{"compound": "SrLa2SnO6", "space_group": "No. 146", "system": "+2% isotropic strain within the (0001) plane", "method": "MACE-MPA-0 (machine-learned potential)", "volume [A^3/atom]": 16.6}
{"compound": "K2NaLiSSe", "space_group": "Pmm2", "system": "-0.5% biaxial strain in the (100) plane", "method": "r2SCAN+D3(BJ)", "volume [A^3/atom]": 24.4}
{"compound": "YPdSb2", "space_group": "No. 129", "method": "PBEsol+D3(BJ)", "volume [A^3/atom]": 21.5}
{"compound": "AuNiIn2", "space_group": "No. 156", "method": "PBEsol", "volume [A^3/atom]": 18.9}
{"compound": "Ag3AmF8", "space_group": "C2/m", "method": "r2SCAN", "volume [A^3/atom]": 14.6}
{"compound": "MoIr3", "space_group": "No. 194", "system": "+3% axial strain in the [1-100] direction", "method": "HSE06", "volume [A^3/atom]": 14.4, "observed": "unstrained MoIr3 (P63/mmc): volume = 14.29 Å³/atom (diffraction)"}
{"compound": "Al2Si8C9O", "space_group": "Cm", "method": "r2SCAN+rVV10", "volume [A^3/atom]": 10.5}
{"compound": "InSb2Se3", "space_group": "No. 164", "method": "r2SCAN+rVV10", "volume [A^3/atom]": 27.6}
{"compound": "Ba2Ca2Bi3", "space_group": "C2/m", "method": "r2SCAN+rVV10", "volume [A^3/atom]": 40.2}
{"compound": "Ni9ZnP2", "space_group": "No. 123", "method": "SevenNet-0 (machine-learned potential)", "volume [A^3/atom]": 10.8}
{"compound": "TiMoReS6", "space_group": "No. 8", "system": "+3.6% axial strain in the [100] direction", "method": "r2SCAN+D3(BJ)", "volume [A^3/atom]": 18.2}
{"compound": "Fe3AlInSi3", "space_group": "P-1", "system": "-2% biaxial strain in the (001) plane", "method": "HSE06", "volume [A^3/atom]": 12.2}
{"compound": "La3SiTe2", "space_group": "Fddd", "method": "r2SCAN+rVV10", "volume [A^3/atom]": 32.8}
{"compound": "Hg3STe2", "space_group": "C2", "system": "C2 order with 48% unlike pairs", "method": "MACE-MPA-0 (machine-learned potential)", "volume [A^3/atom]": 32.2}
{"compound": "CaMoN3", "space_group": "No. 12", "method": "r2SCAN", "volume [A^3/atom]": 14.0}
{"compound": "alpha-Zr5Si4", "method": "r2SCAN", "volume [A^3/atom]": 18.5}
{"compound": "Pd2ZrGa", "space_group": "No. 225", "method": "PBEsol", "volume [A^3/atom]": 16.1}
{"compound": "Mn3GeN2", "space_group": "No. 194", "method": "MACE-MPA-0 (machine-learned potential)", "volume [A^3/atom]": 10.5}
{"compound": "La4Bi2Te", "space_group": "No. 122", "method": "r2SCAN+rVV10", "volume [A^3/atom]": 33.1}
{"compound": "FrRb3I4", "space_group": "No. 65", "method": "r2SCAN+rVV10", "volume [A^3/atom]": 51.5}
{"compound": "GaGeF7", "space_group": "P42/mmc", "method": "r2SCAN+rVV10", "volume [A^3/atom]": 15.6}
{"compound": "PbTe3", "space_group": "P4/nmm", "method": "r2SCAN+rVV10", "volume [A^3/atom]": 32.9}
{"compound": "Cd3Y3AgCuZn", "space_group": "P-6", "method": "PBEsol", "volume [A^3/atom]": 21.0}
{"compound": "metallic silver (Ag)", "space_group": "No. 63", "method": "r2SCAN", "volume [A^3/atom]": 17.4, "observed": "Ag (Fm-3m): volume = 16.87 Å³/atom (diffraction)"}